Calculated properties

| crystal | symmetry | case | method | remark | result | experiment |
|---|---|---|---|---|---|---|
| Fe₃LiO₄ | P1̄ | - | r2SCAN+U | - | energy above hull 27 meV/atom; density 5.21 g/cm³ | - |
| NpRbCl₄ | C2/c | - | r2SCAN+rVV10 | - | net moment 0.67 μB/atom | - |
| Ba3Sb2P | P-62m | - | MACE-MPA-0 (machine-learned potential) | - | elastic constant C44 19.25 GPa; Poisson's ratio (Hill average) 0.280 | - |
| AlWO₄ | Cmmm | uniaxial strain ε = -0.75% along [010] | PET-OMAD-S (machine-learned potential) | - | volume 9.9 Å³/atom | unstrained AlWO4 (C2/m): volume 9.78 Å³/atom (diffraction) |
| gadolinium oxyorthosilicate | C2/c | temperature: 600 K | r²SCAN | - | median free path (heat carriers) 12 nm; median speed (heat carriers) 2.4 km/s; median lifetime (heat carriers) 3.9 ps | - |
| lanthanum ferrite | Imma | - | r²SCAN | - | mean spins with what they induce (Fe) 4.7 μB | - |
| HfMo2 on 6H-SiC(000-1) | - | - | r²SCAN | - | interface energy 0.57 J/m² | - |
| FeSrPoO₆ | C2 | - | r2SCAN+U | - | mean Bader charge (Sr) 1.71 e; mean Bader charge (Fe) 1.97 e; mean Bader charge (Po) 2.98 e; mean Bader charge (O) -1.11 e | - |
| PtIrSr₆Ba₂ | Fm3̄m | - | r²SCAN | metallic, and in good metals electrons carry most of the heat | bulk over shear modulus 1.77; longitudinal sound speed 3.00 km/s; transverse sound speed 1.70 km/s; mean sound speed 1.89 km/s; Debye temperature 159 K; minimum lattice thermal conductivity 0.28 W/(m K) | - |
| GaCu₂BS₄ | I4̄ | - | r²SCAN | - | elastic constant (C16) -1.0 GPa | - |
| VAgK₂Cl₆ | C2/m | - | r2SCAN+U+rVV10 | - | field gradient Vzz (V) -6.47 ×10²¹ V/m²; field gradient's asymmetry (V) 0.74; quadrupole coupling size (V) 8.13 MHz; highest NQR line (V) 1.64 MHz | - |
| ZrSe2 | P63mc | - | r2SCAN+rVV10 | - | bulk modulus 33 GPa | - |
| ZnBaSi₃ | I4mm | - | MACE-MPA-0 (machine-learned potential) | - | lowest optical phonon at the zone centre (negative if imaginary) 101.2 cm⁻¹ | - |
| Cu₂CsF₅ | P2₁/c | - | r²SCAN | - | energy above hull 0.0 meV/atom; cohesive energy 3.78 eV/atom; density 4.79 g/cm³ | - |
| Cs2AgTaTe4 | Fddd | - | r2SCAN+rVV10 | - | net moment 0.00 μB/atom | - |
| sodium carbide | Immm | - | HSE | - | calculated band gap 4.78 eV | - |
| ScInSe2 | R3m | interstitial Sc | HSE | further charges may be stable | transition level above valence band (+1/0) 0.40 eV; transition level below conduction band (+1/0) 0.00 eV | - |
| Cu3SiSeS3 | Cm | - | r²SCAN | - | nearest neighbours (Si–S) 2.16 Å; nearest neighbours (Cu–S) 2.26 Å; nearest neighbours (Si–Se) 2.30 Å | - |
| monoclinic sodium carbonate | - | p-type transport | r2SCAN + spin-orbit coupling | - | highest power factor over relaxation time (300 K) 11 ×10¹⁰ W/(m K² s); highest power factor over relaxation time (600 K) 23 ×10¹⁰ W/(m K² s); highest power factor over relaxation time (900 K) 26 ×10¹⁰ W/(m K² s) | - |
| Ir₈ReMn | P4/m | ++− spin pattern | MS1 | - | largest spin moment on one atom 3.168 μB | - |
| Ga4SnS7 | Pc | - | r²SCAN | - | energy above hull 0.0 meV/atom; cohesive energy 3.72 eV/atom; density 3.67 g/cm³; formation energy with spin-orbit coupling -0.775 eV/atom | density 3.757 g/cm³ (monoclinic, calculated from X-ray cell) |
| B2AsP | P-4m2 | As on B's site | HSE | - | transition level above valence band (+2/+1) 0.92 eV; transition level below conduction band (+2/+1) 0.88 eV; transition level above valence band (+1/0) 1.40 eV; transition level below conduction band (+1/0) 0.40 eV | - |
| Li2Cu2NpS4 | C2/m | - | r²SCAN | - | energy above hull 6 meV/atom; cohesive energy 4.23 eV/atom; density 5.01 g/cm³; formation energy with spin-orbit coupling -1.213 eV/atom | - |
| GaPtMgCa | C2/m | - | r²SCAN | - | elastic constant (C46) 11.1 GPa | - |
| HfZr4N | C2/c | - | GGA-PBEsol | - | volume 19.3 Å³/atom | - |
| ordered Hf₀.₂₅Zr₀.₇₅O₂ | P4̄m2 | - | HSE | - | calculated widest gap near the Fermi level 5.811 eV; calculated gap between filled and empty levels 5.811 eV | - |
| Bi₂CeLi₃Se₆ | C2/m | - | r²SCAN | - | calculated band gap 0.94 eV | - |
| InAu₄Ba₂Ge₃ | P4̄m2 | - | r²SCAN | - | absorption of a small sphere in water (400 to 700 nm) 21 μm²/μm³; absorption of a small sphere in water (700 to 1350 nm) 6.6 μm²/μm³ | - |
| Al2PAs | P1 | Si substituting for As (site 4 of 4), 1 in 8 | r²SCAN | doubtful: the moment doesn't fit the electron count, so bands are partly filled on this k-mesh | net spin moment of the cell 0.557 μB; largest spin moment on one atom 0.095 μB | - |
| CrTiBr5 | Immm | - | HSE | doubtful | calculated band gap 1.28 eV | - |
| LiRbN₂H₄S₂O₆ | P1̄ | - | r²SCAN | - | electrons per atom (filled shells, S 3p) 1.3; band centre from the valence band top (filled shells, S 3p) -6.24 eV; electrons per atom (filled shells, O 2p) 4.9; band centre from the valence band top (filled shells, O 2p) -2.69 eV | - |
| PdIr₂Y₄ | R3̄m | (101̄1) surface plane, 4.1 Å thick film | optB88-vdW | doubtful: it includes the strain energy of another functional's geometry | surface energy 1.32 J/m2 | - |